Sb2Te3 on SbI3; r2SCAN+rVV10 with HSE06 band edges (remark: this method failed a lab check: barrier for holes); hole barrier from the lower sheet into the upper -1.250 eV
NiInGaF6 [P312, #149]; r2SCAN+U; net magnetic moment 0.2 μB per atom
MnGeTeO6 [P-31c]; r2SCAN+U; mean Bader charge (Mn) 1.63 e; mean Bader charge (Ge) 2.54 e; mean Bader charge (Te) 3.43 e; mean Bader charge (O) -1.27 e
Ca6AlN5 [P6_3/mcm, #193]; r²SCAN; electron Frohlich coupling 1.25; electron polaron binding 71 meV; electron polaron mass 0.48 m_e; hole Frohlich coupling 2.91; hole polaron binding 171 meV; hole polaron mass 3.7 m_e
LaSi5 [Immm, #71]; r²SCAN; shear modulus 48.2 GPa; Young's modulus 121 GPa; Poisson ratio 0.26; density 4.13 g/cm³; hydrostatic bulk modulus 78.5 GPa; universal anisotropy index 0.26
Y3ScAs4 [P2/c, #13]; r²SCAN; calculated band gap 0.0 eV
FrLiMgTe2 [I-4m2]; r2SCAN shifted to the HSE06 gap+SOC; refractive index at long wavelengths 2.23; electronic permittivity 4.96; refractive index at 589 nm 2.37; birefringence at long wavelengths 0.017; birefringence at 589 nm 0.020; Abbe number 11
MoCr4Ru [F-43m]; r²SCAN; permittivity at 633 nm (ε1) -12; permittivity at 633 nm (ε2) 45
B6As [R-3m, #166]; r2SCAN+rVV10; formation energy -0.2 eV per atom
BiInO3 [Pna21], +1.2% biaxial strain in the (001) plane; SevenNet-l3i5 (machine-learned potential); volume 15 Å³ per atom [observed: unstrained BiInO3 (Pna21): volume 13.99 Å³/atom (diffraction)]
AgGeF6 [C2/m, #12]; r2SCAN+rVV10; Curie Weiss temperature -7.6 K
K6Hg3O [C2/m, #12]; HSE06; formation energy -0.4 eV per atom
NbFe2B2 [I4/mmm, #139]; r²SCAN; elastic constant (C11) 381 GPa; elastic constant (C12) 264 GPa; elastic constant (C13) 103 GPa; elastic constant (C33) 480 GPa; elastic constant (C44) 168 GPa; elastic constant (C66) 254 GPa
CaCoIrP2 [I-4m2, #119]; r²SCAN; volume 15 Å³ per atom
KNa2CuH4 [I-4, #82]; r2SCAN shifted to the HSE06 gap; refractive index at 589 nm (across c) 2.01; refractive index at 589 nm (along c) 2.05
monoclinic ZrO2, Si_Zr-Sc_Zr pair; HSE06 (remark: the host may rearrange around Sc_Zr–Si_Zr(+2); another spin is within 0.1 eV); net spin moment (charge +2) 3 μB